Within DFT (r2SCAN), La3Ge6N11 [P4bm] is found to have a mean on-site force constant Φii of La of 160 N/m, a mean on-site force constant Φii of Ge of 458 N/m and a mean on-site force constant Φii of N of 285 N/m.
BaAu2In2 [I4/mmm] was studied in SOGGA, where its near-Fermi-level density of states (DOS, window half-width ≈ 0.2 eV) equals 0.586 states/eV per atom.
Within r²SCAN+rVV10, KTmSe2 [R-3m] is found to have an occupation n_3p per K atom of 6.0, a K 3p-band center vs. VBM (occupied states) of -13.26 eV, an occupation n_5d per Tm atom of 1.8, an occupation n_4p per Se atom of 4.9 and a Se 4p-band center vs. VBM (occupied states) of -1.69 eV.
Within r²SCAN+rVV10, SrY2F8 [C2/m] is found to have a compression modulus of 95 GPa.
Sc2Mg2Pd3 [R-3m] was studied in DFT (r2SCAN), where its interband ε2 at 0.5 eV equals 48, its interband ε2 at 0.75 eV equals 36, its interband ε2 at 1 eV equals 40, its interband ε2 at 1.25 eV equals 28, its interband ε2 at 1.5 eV equals 21 and its interband ε2 at 2 eV equals 11.
Within r²SCAN+rVV10, C12H9N2O5PV [P21/m] is found to have a CBM effective mass of 2.50 m0.
cubic distrontium silicide [Fm-3m] ((001) in-plane biaxial strain of +1.6%) was studied in DFT (r2SCAN), where its volume per atom equals 38.0 Å^3/atom. When unstrained Sr2Si (Pnma) is measured, the volume is 33.35 Å³/atom (diffraction).
BaSi4O9 [P321] was studied in DFT (r2SCAN), where its G-modulus equals 74 GPa and its Young's modulus of elasticity equals 186 GPa.
SrSnTeSe [Pmm2] was studied in r²SCAN+rVV10, where its minimum Sn–Se interatomic distance equals 2.85 Å, its minimum Sr–Se interatomic distance equals 3.16 Å and its minimum Sn–Te interatomic distance equals 3.17 Å.
HfTiMnPd [P4mm] was studied in hybrid DFT (HSE06), where its Debye characteristic temperature from elastic data equals 350.7 K.
Within DFT (r2SCAN), CaLa2PdIn3Ge2 [Amm2] is found to have a bare conduction-electron plasma energy Ep of 2.77 eV, a lowest unscreened intraband plasma energy over electric-field directions of 2.64 eV, a lowest plasmon energy of 12.86 eV, a fraction of incident sunlight absorbed by an opaque specimen of 46 %, a VLT (10 nm film) of 20 % and a hyperbolic window width of 0.00 eV.
RaHgBr4 [I41/amd] was studied in hybrid DFT (HSE06), where its theoretical energy band gap equals 3.46 eV.
Pt4Cu7 [P1] was studied in DFT (r2SCAN), where its average Bader charge of Pt equals -0.45 e and its average Bader charge of Cu equals 0.26 e.
InAlTe3 [P21/m] (shear strain of +1.2% between the [010] and [001] directions) was studied in MACE-MPA-0+D3(BJ) (machine-learned potential), where its strain energy Es equals 0.114 meV atom⁻¹ and its shear stress equals 0.093 GPa.
The (10-14) surface plane of pilsenite (Bi4Te3) (outermost layer Te, subsurface Bi and, on the other side, outermost layer Bi, subsurface Bi) was studied in r²SCAN+rVV10, where its mean E_surf equals 0.51 J/m² and its average tensile surface stress (τ11 + τ22)/2 equals 0.3 N/m.
calciotantite (CaTa4O11) was studied in BLYP, where its electronic dielectric constant equals 5.13.